First-principles data

r²SCAN gives YAg2Zn9 (R-3m) a shear modulus of 42.1 GPa, a Young's modulus of 110 GPa, a Poisson ratio of 0.30, a density of 7.84 g/cm³, a hydrostatic bulk modulus of 91.8 GPa and a universal anisotropy index of 0.39.

Experiment gives In1 Se1 (3-layer polytype, R3m) a bulk modulus of 35 GPa (ultrasonic measurement). Experiment gives In1 Se1 (phase not stated) a density of 5560 kg/m³, or 5.56 g/cm³. r2SCAN+rVV10 gives In1 Se1 (#59) a shear modulus of 19.1 GPa, a Young's modulus of 49.8 GPa, a Poisson ratio of 0.30, a density of 5.87 g/cm³, a hydrostatic bulk modulus of 41.9 GPa and a universal anisotropy index of 0.31.

Measurements on Ba1 F4 Mg1 (orthorhombic, Cmc21) find a shear modulus of 33.18 GPa (293 K, Hill average of measured single-crystal constants, ultrasonic pulse), a Poisson's ratio of 0.269 (293 K, Hill average of single-crystal constants, ultrasonic pulse), a density of 4.539 g/cm³ (293 K, X-ray density) and a bulk modulus of 60.65 GPa (293 K, adiabatic, Hill average of measured single-crystal constants, ultrasonic pulse). r²SCAN predicts that Ba1 F4 Mg1 (#63) has a shear modulus of 34.4 GPa, a Young's modulus of 86.7 GPa, a Poisson ratio of 0.26, a density of 4.63 g/cm³, a hydrostatic bulk modulus of 57.0 GPa and a universal anisotropy index of 0.90.

r²SCAN gives Al1 Cu5 (#189) a shear modulus of 56.2 GPa, a Young's modulus of 151 GPa, a Poisson ratio of 0.34, a density of 8.05 g/cm³, a hydrostatic bulk modulus of 155 GPa and a universal anisotropy index of 0.42.